Laboratory data

Experiment gives BaEr2ZnO5 (Pnma, 36 atoms per cell, diffraction) a unit-cell volume of 493.3 Å³.

Experiments find that NH4H2PO4 (tetragonal, point group -42m, I-42d, 48 atoms per cell, single crystal, 293 K) has a unit-cell volume of 424.5 Å³.

Experiment gives Th2NiB10 (Pbam, Z = 2, single crystal, single-crystal X-ray diffraction) a unit-cell volume of 264 Å³.

Experiments find that LiF (NaCl structure, Fm-3m, 8 atoms per cell, 299 K) has a unit-cell volume of 65.3 Å³.

Experiments find that Li3Sb (β, BiF3 type, Fm-3m, Z = 4, low-temperature phase, below 923 K) has a unit-cell volume of 283.9 Å³.

Experiments find that ZnC6O3N4H4 (P21/c, 72 atoms per cell, 293 K, diffraction) has a unit-cell volume of 770.7 Å³.

Experiment gives Ce2Br3N (I41/a, Z = 16, diffraction) a unit-cell volume of 2585 Å³.

Experiments find that Ba3As2O8 (R-3m, hexagonal axes, 39 atoms per cell, diffraction) has a unit-cell volume of 609.6 Å³.

Experiments find that HgS (P3221, Z = 3, diffraction) has a unit-cell volume of 141.3 Å³.

Experiment gives Cs3YF6 (I4/mmm, Z = 2, diffraction) a unit-cell volume of 464.3 Å³.

Experiment gives PdAs2 (C2 (pyrite type), Pa-3, 12 atoms per cell) a unit-cell volume of 212.8 Å³.

Experiments find that ZnAl2Se4 (spinel, Fd-3m, 56 atoms per cell, metastable high-pressure phase) has a unit-cell volume of 1194 Å³.

Experiments find that Cs(UO2)(NO3)3 (R-3c, hexagonal axes, 96 atoms per cell, X-ray diffraction) has a unit-cell volume of 1570 Å³.

Experiments find that Ga4Bi2O9 (Pbam, 30 atoms per cell, 293 K, diffraction) has a unit-cell volume of 379.5 Å³.

Experiments find that K2EuTa5O15 (P4/mbm, Z = 2, diffraction) has a unit-cell volume of 605.4 Å³.

Experiment gives NaAl11O17 (β-alumina, P63/mmc, Z = 2) a unit-cell volume of 611.6 Å³.